DFT results

formula & symmetry & system & expt. & method & result \\
\hline
Ba3Mg2Bi4 & C2/m & - & - & r²SCAN+rVV10 & N_5d(E$_{F}$) of Ba in states/(eV·Ba atom) 0.11; N_6s(E$_{F}$) of Bi in states/(eV·Bi atom) 0.008; N_6p(E$_{F}$) of Bi in states/(eV·Bi atom) 0.19 \\
BaGa2SiSe6 & P1 & - & - & r²SCAN+rVV10 & a-axis lattice thermal conductivity at 300 K (r2SCAN, phonon BTE) 0.86 W/(m K); κ$_{ph}$(300 K) parallel to b from the Peierls–Boltzmann equation at the r²SCAN level 0.95 W/(m K); lattice thermal conductivity along [001] at 300 K obtained by solving the BTE with r2SCAN force constants 0.86 W/(m K); r2SCAN BTE mean free path Λ$_{50}$ at 50% thermal conductivity accumulation at 300 K 17.0 nm; isotropic average of the lattice thermal conductivity tensor at 300 K without isotopic disorder (phonon Boltzmann equation, r2SCAN meta-GGA) 0.93 W/(m K); r2SCAN BTE 4ph share of heat-carrying phonon scattering at T = 300 K 11.6 % \\
Hf$_{4}$TiZn$_{5}$ & No. 123 & - & - & DFT (r2SCAN) & bulk modulus K 123 GPa \\
CdZn$_{4}$Te$_{4}$S & No. 44 & N$_{S}$, at the defect's most favorable μ limit & - & r²SCAN+rVV10 with HSE06 band edges & energy of formation for net charge 0 with the electron chemical potential at the VBM 2.34 eV; energy of formation for net charge -1 with the electron chemical potential at the VBM 2.39 eV \\
perovskite potassium trifluoronickelate & - & - & shear modulus = 45.6 GPa (VRH average of elastic constants of Rousseau et al.), Poisson's ratio = 0.273 (cubic perovskite, 298 K, Hill average of measured single-crystal elastic constants, ultrasonic pulse) & DFT (PBEsol) & orientation-averaged shear modulus G 43.1 GPa; E (polycrystalline average) 111 GPa; Poisson's ratio (polycrystalline average) 0.288; elastic stiffness c11 165 GPa; elastic stiffness c12 48.0 GPa; elastic stiffness c13 48.0 GPa \\
half-Heusler LuNiSb & F-43m & - & - & SevenNet-0 (machine-learned potential) & Hill shear modulus 35.09 GPa; E$_{VRH}$ 94.25 GPa; elastic stiffness c11 159.5 GPa; elastic stiffness c12 70.37 GPa; elastic stiffness c44 29.89 GPa; Poisson's ratio (Voigt–Reuss–Hill average) 0.343 \\
PuIn3 & Pm-3m & - & - & DFT (r2SCAN) & V/N 24.9 Å^3/atom \\
Zr$_{4}$GaC$_{2}$As & No. 187 & - & - & DFT (r2SCAN) & elastic constant C$_{11}$ 267 GPa; elastic constant C$_{12}$ 81.7 GPa; elastic constant C$_{13}$ 97.8 GPa; elastic constant C$_{33}$ 245 GPa; elastic constant C$_{44}$ 105 GPa \\
CaPt2Si2 & P4/nmm & (101) surface, ending in 2 Ca over PtSi & - & DFT (r2SCAN) & work function Φ 2.26 eV \\
In$_{8}$Ga$_{6}$Sn & No. 148 & - & - & DFT (r2SCAN) & In 5s PDOS per atom integrated over occupied states 1.2; DOS-weighted average of E − E$_{F}$ over occupied In 5s states -4.88 eV; In 5p PDOS per atom integrated over occupied states 1.7; DOS-weighted average of E − E$_{F}$ over occupied In 5p states -3.66 eV; Ga 4s PDOS per atom integrated over occupied states 1.3; DOS-weighted average of E − E$_{F}$ over occupied Ga 4s states -5.45 eV \\
Zn6SeTe5 & P-4m2 & - & - & PET-OMat-S (machine-learned potential) & bulk modulus K 44 GPa \\
Fe$_{2}$Ni$_{3}$Pd$_{2}$ & No. 12 & - & - & hybrid DFT (HSE06) & calculated E$_{gap}$ 0.00 eV \\
NaEr(SO4)2 & P21/m & - & - & DFT (r2SCAN) & K/G 1.74; longitudinal acoustic velocity 4.25 km s⁻¹; shear sound velocity 2.42 km s⁻¹; average sound velocity 2.69 km s⁻¹; θ$_{D}$ 346 K; theoretical minimum κ$_{L}$ 0.94 W/(m K) \\
BiMg$_{2}$SbO$_{6}$ & No. 146 & - & - & DFT (r2SCAN) & Sb 5p PDOS per atom integrated over occupied states 1.1; DOS-weighted average of E − E$_{VBM}$ over occupied Sb 5p states -5.03 eV; O 2p PDOS per atom integrated over occupied states 5.2; DOS-weighted average of E − E$_{VBM}$ over occupied O 2p states -2.95 eV \\
LiAlH$_{2}$ & No. 63 & - & - & DFT (PBEsol) & density of states within about 0.2 eV of the Fermi energy 0.072 states/eV per atom \\
Al$_{2}$SiAs$_{2}$Se$_{2}$ & No. 111 & - & - & DD-RSH-CAM with spin-orbit coupling & calculated E$_{gap}$ 1.39 eV \\